Calculated properties

compound & space group & system & functional & remark & calculated lowest direct bandgap [eV] & lab value \\
\hline
anhydrous cadmium sulfate (CdSO4) & I-4 & - & HSE06@PBE & - & 5.959 & - \\
antifluorite dirubidium sulfide & - & - & GW (G₀W₀@LDA) & - & 3.896 & - \\
boron nitride (BN) & F-43m & at 6 GPa & r²SCAN & - & 9.606 & BN (hexagonal (layered), P63/mmc): smallest direct gap 6.42 eV (film, 300 K, photocurrent excitation spectroscopy) \\
Ba3Sn2As4 & P2_1/c & - & HSE06@PBE & - & 1.271 & - \\
AlBAs2 & R3m & - & HSE03 & - & 1.140 & - \\
SrI2 & Fm-3m & - & PBE0@PBE & - & 4.706 & - \\
MgZnTe2 & P-4m2 & - & LDA & - & 1.548 & - \\
B2AsSb & P-4m2 & +2% (100) biaxial strain & rev-vdW-DF2 & - & 0.714 & - \\
Ba2ZnN2 & I4/mmm & - & HSE06@PBE & - & 1.262 & - \\
ordered W0.5Mo0.5Te2 & P-6m2 & - & HSE06@PBE & - & 1.378 & - \\
ordered Mg0.5Zn0.5O & R-3m & - & PBE0@PBE & - & 5.570 & Mg0.5Zn0.5O (alloy, P63mc): band gap 4.5 eV (film) \\
cuprite (red copper oxide) & - & (111) surface, 9.8 Å thick layer & AM05 & - & 0.602 & bulk Cu2O (Pn-3m): band gap 2.1 eV (298 K) \\
Al2BAs3 & I-4m2 & - & WC & - & 0.804 & - \\
NaBiTi2O6 & P4/mmm & - & PBE & - & 2.395 & Na0.5Bi0.5TiO3 (alloy, R3c): optical gap 3.03 eV (ceramic, direct-gap Tauc extrapolation, UV-visible Tauc plot) \\
rock-salt lanthanum monophosphide & - & +1.5% [001] uniaxial strain & SCAN & doubtful: the gap is so narrow that the bands may be crossed or inverted & 0.360 & - \\
cubic zinc telluride & - & +3% [111] uniaxial strain & vdW-DF-C09 & - & 1.030 & unstrained ZnTe (cubic, F-43m): band gap 2.26 eV (300 K) \\
CsAu3S2 & P-3m1 & - & HSE06@PBE & - & 2.895 & - \\
rock-salt cadmium monosulfide & - & - & HSE06 & - & 2.824 & CdS (hexagonal, P63mc): band gap 2.42 eV \\
rock-salt NaBr & Fm-3m & at 1 GPa & LDA & - & 3.995 & NaBr (NaCl structure, Fm-3m) at ambient pressure: band gap 7.5 eV \\
Hf2ZrSiO8 & Pmm2 & keeping the Hf2ZrTiO8 lattice & PBE & - & 1.444 & - \\
wurtzite aluminium nitride & P6_3mc & at 6 GPa & GW (G₀W₀@PBEsol) & - & 6.051 & AlN (wurtzite, P63mc) at ambient pressure: band gap 6.28 eV (300 K) \\
InGa2P3 & P3m1 & +1.5% (0001) biaxial strain & GW (G₀W₀@LDA) & - & 1.532 & - \\
chalcopyrite cadmium silicon diarsenide & I-42d & - & HSE06@PBE & - & 1.336 & band gap 1.55 eV (chalcopyrite, 298 K, direct) \\
half-Heusler HfPtGe & F-43m & +1% biaxial strain in the (110) plane & HSE06@PBE & - & 1.743 & - \\